Simulation summary

Formula; Method; Mn²⁺ photoluminescence (PL) energy [eV]
α-Mg₂GeO₄; a hybrid's calculation of manganese's light (HSE06 ΔSCF on r2SCAN+U's structure, scaled to measurement); 1.917
olivine-type Mg₂GeS₄; a hybrid's calculation of manganese's light (HSE06 ΔSCF on r2SCAN+U's structure, scaled to measurement); 1.692